Computed values

Calculations on ScRuIn3 (space group Pm-3m, no. 221) with DFT (r2SCAN) yield a magnitude of C_Q(Ru) of 7.36 MHz and a highest nuclear quadrupole resonance frequency of ruthenium of 2.21 MHz.

Calculations on a calcium-on-yttrium substitution (Ca_Y) in yttrium(III) fluoride (space group P-3c1, no. 165) with r2SCAN with HSE06 band edges (remark: further charges may be stable) yield an E(0/-) - E_VBM of 2.07 eV and an E_CBM - E(0/-) of 7.95 eV.

Calculations on electron transport in Ba3SrSb2O9 (space group P-1, no. 2) with r2SCAN+SOC yield a peak relaxation-time-normalized power factor at 300 K of 2.7 ×10¹⁰ W/(m K² s), a peak relaxation-time-normalized power factor at 600 K of 7.5 ×10¹⁰ W/(m K² s) and a peak relaxation-time-normalized power factor at 900 K of 12 ×10¹⁰ W/(m K² s).

Calculations on plumbous oxide (space group P6_3/mmc, no. 194) with PET-OMat-S (machine-learned potential) yield a wavenumber of the lowest-lying optical phonon at the Brillouin zone centre (negative if imaginary) of -152.8 cm⁻¹.

With r2SCAN+rVV10, we obtain for C10H12Se4 (space group P2_1/c, no. 14) an electron effective mass along b of 1.2 m₀, an electron effective mass at 4° from c* of 2.5 m₀ and an electron effective mass along a direction 4° from [100] of 8.2 m₀.

Calculations on LaZn3P3 (space group P6_3/mmc, no. 194) with hybrid DFT (HSE06) yield a calculated band gap of 0.64 eV. Experiment gives it a band gap of 0.4 eV (hexagonal ScAl3C3-type, powder, UV-Vis diffuse reflectance).

With r2SCAN+U+rVV10, we obtain for Tl2CuCrBr6 (space group Fm-3m, no. 225) an energy offset ΔE to the next same-spin valence band of 0.00 eV.

With DFT (r2SCAN), we obtain for the Ca7Au3(010) surface (space group Pbca, no. 61) a workfunction of 2.67 eV.

With DFT (r2SCAN), we obtain for the half-Heusler ErAuPb(100) surface a γ_surf of 1.12 J/m2.

With DFT (r2SCAN), we obtain for Sc6GeTe3Se2 (space group C2/m, no. 12) a bare intraband plasma frequency ħω_p of 3.30 eV, a minimum Drude plasma frequency over polarization directions of 2.43 eV, a lowest-energy plasmon of 17.20 eV, a solar absorptance α_s (opaque) of 59 %, a daylight transmission at 10 nm thickness of 48 % and a hyperbolic bandwidth of 0.39 eV.

With r2SCAN+U, we obtain for Lu4Cu4Mn3FeSc4O20 (space group Cm, no. 8) a spin-spiral energy gain over the lowest collinear state of 7.7 meV per magnetic atom, a spin-spiral period length 2π/q of 11 Å, an angle away from parallel or antiparallel alignment for the spiral's nearest rotating spins of 59 degrees and a spin rotation per unit length along the spiral propagation direction of 327 ° per nm.

Calculations on holes in GaAlSe3 (space group Cc) with HSE06+SOC yield a thermopower at 300 K for a doping level of 1e+18 cm⁻³ of 556 μV K⁻¹, a thermopower at 300 K for a doping level of 1e+19 cm⁻³ of 361 μV K⁻¹, a thermopower at 300 K for a doping level of 1e+20 cm⁻³ of 188 μV K⁻¹ and a thermopower at 300 K for a doping level of 1e+21 cm⁻³ of 67 μV K⁻¹.

With SevenNet-l3i5 (machine-learned potential), we obtain for a lanthanum-on-yttrium substitution (La_Y) (next to 3 N) in Y8CN3 (space group R-3m, no. 166) (1 in 32) a substitution energy of 0.47 eV.

With r2SCAN+U, we obtain for trirutile V2WO6 a hole effective mass in the ab plane of 3.9 m₀ and a hole eff. mass (c direction) of 16 m₀.

Calculations on goethite (iron(III) oxyhydroxide) with r2SCAN+U yield an elastic constant C44 of 59.3 GPa, an elastic constant C55 of 68.1 GPa and an elastic constant C66 of 77.4 GPa.

Calculations on SrPt2Bi2 (space group P2_1/m, no. 11) with r2SCAN+rVV10 yield a V_zz at the Sr nucleus of 3.75 ×10²¹ V/m², a (V_xx − V_yy)/V_zz at the Sr site of 0.87, a magnitude of C_Q(Sr) of 27.7 MHz and a highest nuclear quadrupole resonance frequency of strontium of 4.32 MHz.

Calculations on HgPdS2 (space group C2/c, no. 15) with r2SCAN+rVV10 yield a V_zz at the S nucleus of 5.79 ×10²¹ V/m², a (V_xx − V_yy)/V_zz at the S site of 0.29, a magnitude of C_Q(S) of 9.71 MHz and a highest nuclear quadrupole resonance frequency of sulfur of 4.92 MHz.

With r2SCAN+SOC, we obtain for In2GeTe (space group I-42d, no. 122) (remark: The undoped crystal's own electrons and holes change the coefficient by 10 μV/K or more up to 10¹⁸ per cm³ at 300 K, up to 10¹⁹ at 600 K and up to 10¹⁹ at 900 K, and the second set's often at heavier doping and lower temperature too. Those values, of which some even have their sign reversed, hang on the gap, and on giving electrons and holes the same relaxation time. r2SCAN usually makes a gap too narrow. HSE06 gives these bands a gap of 0.36 eV) an equilibrium electron-hole pair density of the undoped crystal at 300 K of 6.8e+16 per cm³, an equilibrium electron-hole pair density of the undoped crystal at 600 K of 7.3e+17 per cm³ and an equilibrium electron-hole pair density of the undoped crystal at 900 K of 2.5e+18 per cm³.

With DFT (r2SCAN), we obtain for LaIr (space group Cmcm) an ε″ (interband, 3 eV) of 18 and an ε″ (interband, 5 eV) of 8.1.

Calculations on TlLuSe2 (space group R-3m, no. 166) with r2SCAN+rVV10 yield an average on-site IFC (Tl) of 26 N/m, an average on-site IFC (Lu) of 118 N/m and an average on-site IFC (Se) of 90 N/m.

Calculations on Nb14MoPt (space group P4/mmm, no. 123) with DFT (r2SCAN) yield an incompressibility of 191 GPa.

Calculations on CeEuOS2 (space group P4/nmm, no. 129) with DFT (r2SCAN) yield a V_zz at the Eu nucleus of 8.93 ×10²¹ V/m², a (V_xx − V_yy)/V_zz at the Eu site of 0.00, a magnitude of C_Q(Eu) of 195 MHz, a highest nuclear quadrupole resonance frequency of europium of 58.5 MHz, a V_zz at the O nucleus of 0.21 ×10²¹ V/m² and a (V_xx − V_yy)/V_zz at the O site of 0.00.

With DFT (r2SCAN), we obtain for RhIn on ZnO(000-1) an interface energy per unit area of 1.23 J/m2.

Calculations on YAgBr4 (space group C2/m, no. 12) with r2SCAN+rVV10 yield an electron effective mass along b of 0.41 m₀ and an electron effective mass m_e* along the a direction of 3.6 m₀.